First-principles data

Crystal; Symmetry; System; Functional; Remark; Result; experiment
amorphous La47Al28Hf25 oxide; -; -; r²SCAN+rVV10; a learned potential made the glass; "harmonic specific heat at 500 K 0.410 kJ/(kg K); harmonic specific heat at 600 K 0.423 kJ/(kg K)"; -
Tl2Cu3GaSe4; C222; -; r²SCAN+rVV10; -; "density ρ 7.58 g/cm^3; energy relative to competing phases 41 meV/atom; crystal binding energy relative to isolated atoms 3.47 eV/atom"; -
Sc8PSe3S3; R-3m; -; r²SCAN; -; "interband imaginary permittivity ε″ at 3 eV 3.4; interband imaginary permittivity ε″ at 5 eV 6.2"; -
CdGaPS; R3m; phosphorus-site vacancy; r²SCAN with HSE06 band edges; further charges may be stable; "no. of unpaired electrons for defect charge +3 0.00; no. of unpaired electrons for defect charge +1 0.00; no. of unpaired electrons for defect charge 0 1; no. of unpaired electrons for defect charge -1 0.00; no. of unpaired electrons for defect charge -2 1"; -
C49 zirconium disilicide; -; +1.5% [100] uniaxial strain; HSE06; -; atomic volume 16.6 Å3/atom; unstrained ZrSi2 (Cmcm): volume = 16.79 Å³/atom (diffraction)
Y4TeSeS2; P2/m; -; HSE06; -; theoretical Eg^SOC 0.00 eV; -
CsNaBe2F6; C2/c; -; r²SCAN; -; formation energy -3.33 eV/atom; -
CsLiMnTe2; I-4m2; neutral manganese interstitial, supercell of 45 atoms; DD-r²SCANH; not the ground state; "theoretical maximum gap around the Fermi energy 1.268 eV; total magnetization of the cell 48 μ_B; max. atomic spin moment ms 4.502 μ_B"; -